DFT results

trigonal TaTi$_4$CN$_4$ in P3m1 by SevenNet-0 (machine-learned potential) -> volume 10.3 Å^3/atom
orthorhombic Ti$_4$NiC$_2$ in Cmcm by r2SCAN -> volume 12.4 Å^3/atom
monoclinic SnWO$_4$ in C2/c by r2SCAN -> volume 14.9 Å^3/atom; vs measured: SnWO4 (Pnna): volume 13.65 Å³/atom (diffraction)
hexagonal Zr$_4$GeC$_2$S in P-6m2 by r2SCAN -> volume 16.1 Å^3/atom
tetragonal YFeIrSi$_2$ in I-4m2 by MACE-MPA-0 (machine-learned potential) -> volume 15.9 Å^3/atom
antifluorite Be$_2$B by LAK -> volume 8.0 Å^3/atom; vs measured: volume 8.49 Å³/atom (diffraction)
Mg4AgGa3 in Pmma by r2SCAN -> volume 18.4 Å^3/atom
tetragonal Cs$_2$MnF$_4$ in I4/mmm by r²SCAN+U -> volume 19.8 Å^3/atom
orthorhombic BaSrGa$_4$Te$_8$ in C222 by MACE-MPA-0 (machine-learned potential) -> volume 35.6 Å^3/atom
tetragonal CsLi$_2$TeI in I4mm by PBEsol -> volume 32.4 Å^3/atom
orthorhombic La$_2$InGe in Amm2 by PBEsol -> volume 28.7 Å^3/atom
SrCd2Sb2 in P-3m1 by revPBE -> volume 32.4 Å^3/atom; vs measured: volume 30.04 Å³/atom (diffraction)
monoclinic HfZrPt$_2$S$_6$Se$_2$ in Cm by rVV10 -> volume 22.0 Å^3/atom
monoclinic K$_3$NdPm$_2$Te$_6$ in C2/m by r²SCAN+rVV10 -> volume 36.6 Å^3/atom
orthorhombic CuMnOSe in Pmmn by HSE06+D3 -> volume 14.6 Å^3/atom
HgMn3STe3 in C2 by r2SCAN -> volume 29.7 Å^3/atom
cubic RuNiPtIn in F-43m by PBEsol -> volume 14.7 Å^3/atom
tetragonal Ta$_2$NbMo$_3$ in P4/mmm by MS0 -> volume 16.4 Å^3/atom
orthorhombic Co$_2$C in Pnnm, -0.75% (001) biaxial strain by r2SCAN -> volume 8.8 Å^3/atom; vs measured: unstrained Co2C (Pnnm): volume 9.38 Å³/atom (diffraction)
PtRuO4 in I41md by LAK -> volume 11.1 Å^3/atom
hexagonal NiCu in P6$_3$/mmc by r2SCAN -> volume 10.9 Å^3/atom
rhombohedral TaBSe in R-3m by BEEF-vdW -> volume 15.9 Å^3/atom
SnO in Pmn21 by rev-vdW-DF2 -> volume 19.0 Å^3/atom; vs measured: SnO (P4/nmm): volume 18.13 Å³/atom (296 K, diffraction)
monoclinic NaGaSi$_7$ in C2/m by r2SCAN -> volume 19.9 Å^3/atom
tetragonal Zr$_3$CoZn in P4/mmm by r2SCAN -> volume 18.7 Å^3/atom
tetragonal BePbZn$_2$S$_4$ in I-42m by WC -> volume 20.4 Å^3/atom
monoclinic AgCa$_2$Br$_5$ in C2/c by PET-OMat-S (machine-learned potential) -> volume 28.8 Å^3/atom
monoclinic CdF$_2$·2H$_2$O in C2/m by r²SCAN+rVV10 -> volume 9.5 Å^3/atom
monoclinic Tl$_2$WSe$_4$ in C2 by r2SCAN -> volume 28.7 Å^3/atom
Ca7Ce8Re8MnH48 in F-43m by r2SCAN -> volume 10.9 Å^3/atom
orthorhombic RuPt$_5$ in Cmmm by r2SCAN -> volume 15.0 Å^3/atom
CaPt2GaSn in P4/nmm by WC -> volume 20.3 Å^3/atom